Simulation summary

Within HSE06, V2SiO5 in P-1 is found to have a calculated least direct gap of 3.01 eV, a density of 4.20 g/cm³ and an energy above competing phases of 24 meV/atom.
C₃₈H₃₀N₂O₂ in P-1 was studied in HSE06, where its calculated least direct gap equals 2.94 eV and its calculated band gap with spin-orbit coupling equals 2.91 eV.
Within HSE06, C17H16N2O4S in P-1 is found to have a calculated least direct gap of 2.82 eV and a calculated band gap with spin-orbit coupling of 2.79 eV.
Within HSE06, C₃₀H₃₂N₆O₂ in P-1 is found to have a calculated least direct gap of 3.90 eV and a calculated band gap with spin-orbit coupling of 3.83 eV.
Within HSE06, Rb2KZnF6 in I4/m is found to have a calculated least direct gap of 0.96 eV.
K₂NpO₂Br₄ in C2/m was studied in HSE06, where its calculated least direct gap equals 2.86 eV.
Within revTPSS, Co₃O₄ in Fd-3m is found to have a calculated least direct gap of 0.95 eV.
Within HSE06, CoPaF₆ in R-3 is found to have a calculated least direct gap of 3.82 eV.
Within HSE06, Sn₇Te₃S₁₀Cl₈ in P1 is found to have a calculated least direct gap of 0.73 eV.
AlGePo in R-3m was studied in HSE06, where its calculated least direct gap equals 0.61 eV, its calculated band gap with spin-orbit coupling equals 0.32 eV and its calculated least direct gap with spin-orbit coupling equals 0.32 eV.
Within HSE06, Tl₂MnNp₂Se₆ in C2/m is found to have a calculated least direct gap of 1.67 eV.
Within HSE06, ZrVO₄ in Cmmm is found to have a calculated least direct gap of 2.82 eV.
Within HSE06, AgRhF₄ in P2₁/c is found to have a calculated least direct gap of 2.32 eV and a calculated band gap with spin-orbit coupling of 2.27 eV.
Within r2SCAN+rVV10, NaScPaSe4 in Imma is found to have a calculated least direct gap of 0.47 eV and a calculated band gap with spin-orbit coupling of 0.31 eV.
K₁₀Zn₄Ge₄SeS₁₆ in R3m was studied in HSE06, where its calculated least direct gap equals 3.20 eV and its density equals 2.65 g/cm³.
Within HSE06, Sr3Y2UP6 in C2/m is found to have a calculated least direct gap of 1.44 eV, a calculated band gap with spin-orbit coupling of 1.27 eV and a calculated least direct gap with spin-orbit coupling of 1.45 eV.
Within HSE06, Ba₂VS₄ in P2₁/m is found to have a calculated least direct gap of 1.49 eV.
LaMg3InAs4 in P2/m was studied in r2SCAN+rVV10, where its calculated least direct gap equals 1.14 eV.
When ZnAl2Se4 (I-4) is measured, the band gap is 3.52 eV (13 K, optical energy gap) and the band gap is 3.68 eV (single crystal, 10 K, direct, from A exciton series limit, E||c, excitonic reflection spectra). Within HSE06, ZnAl2Se4 in I-4 is found to have a calculated least direct gap of 3.30 eV, a calculated band gap with spin-orbit coupling of 3.17 eV and a calculated least direct gap with spin-orbit coupling of 3.17 eV.
Within HSE06, In₂GaTiBr₆ in P-1 is found to have a calculated least direct gap of 2.20 eV.
Within HSE06, Pb₂PtBr₈ in C2/m is found to have a calculated least direct gap of 2.23 eV, a calculated band gap with spin-orbit coupling of 1.97 eV and a calculated least direct gap with spin-orbit coupling of 2.18 eV.
Within HSE06, ZnMnGeO4 in Pnma is found to have a calculated least direct gap of 2.86 eV.
Within r2SCANh, CeWO₄Cl in Pc (lattice parameters and atomic positions from r2SCAN+U) is found to have a calculated least direct gap of 1.98 eV.
NaIn(SeO₄)₂ in C2/m was studied in HSE06, where its calculated least direct gap equals 4.63 eV and its calculated band gap with spin-orbit coupling equals 4.50 eV.